## La3YIn12 (#123)
DFT-r2SCAN results
zz component of the Y electric-field-gradient tensor in its principal axis system: -1.94 ×10²¹ V/m²
yttrium electric field gradient (EFG) asymmetry parameter: 0.00

## Pt7SnSb2 (#139)
DFT-r2SCAN results
density of states at the Fermi level: 0.21 per eV per atom

## TiNiPt2 (#123)
DFT-r2SCAN results
zz component of the Ti electric-field-gradient tensor in its principal axis system: -1.16 ×10²¹ V/m²
titanium electric field gradient (EFG) asymmetry parameter: 0.00
magnitude of CQ(Ti): 6.91 MHz
highest-frequency Ti NQR line: 1.48 MHz
zz component of the Ni electric-field-gradient tensor in its principal axis system: -2.76 ×10²¹ V/m²
nickel electric field gradient (EFG) asymmetry parameter: 0.00

## PdCu2Si (I4/mmm)
MN15-L results
DOS within ~0.2 eV of EF: 0.295 states/eV per atom
average Fermi velocity: 8.347 10⁵ m/s

## infinite-layer SrCuO2 (P4/mmm), +6.75% shear strain between [110] and [001]
DFT-HSE06 results
theoretical VBM–CBM gap: 0.00 eV
expt.: SrCuO2 (Cmcm): optical gap = 1.42 eV (roughly, for light polarised along the Cu–O chains, at 300 K, by optical absorption and photoreflectance, on a single crystal)

## K3Np3SnS8 (R-3m)
r2SCAN+rVV10 results
density of states at the Fermi level: 0.32 per eV per atom

## Pd3AuSn2 (#164)
DFT-PBEsol results
DOS within ~0.2 eV of EF: 0.361 states/eV per atom
direction-averaged ωp: 5.938 eV
free-carrier plasma energy in the ab plane: 6.357 eV
unscreened plasma frequency along c: 4.995 eV
product of resistivity and electron mean free path, averaged over directions: 12.31 10⁻¹⁶ Ω m²
bulk resistivity × MFP, basal plane: 10.87 10⁻¹⁶ Ω m²

## AgAuF6 (#149)
r2SCAN shifted to the HSE06 gap results
long-wavelength index of refraction: 2.82
optical permittivity ε_opt: 7.93
index of refraction at 589 nm: 2.60
birefringence in the long-wavelength limit: 0.454
birefringence at a wavelength of 589 nm: 0.316
E_onset (direct absorption, α = 1/μm): 1.54 eV

## P4/nmm InBi(001) on F-43m SiC(100)
r2SCAN+rVV10 results
shortest interfacial contact distance: 2.27 angstrom
interface dipole: -0.627 eV

## Y2AgGa3 (#8)
DFT-r2SCAN results
theoretical VBM–CBM gap: 0.00 eV

## La2NI2Br (#12)
r2SCAN+rVV10 results
energy per unit area required to peel a layer from the bulk: 17.0 meV Å⁻²
E_exf per atom: 64 meV atom⁻¹
single-layer ionization energy (IE): 6.21 eV

## AuCu3-type TmPt3
r2SCANh results
remark: 4f moments left out
net magnetic moment μ: 0.07 Bohr magnetons per atom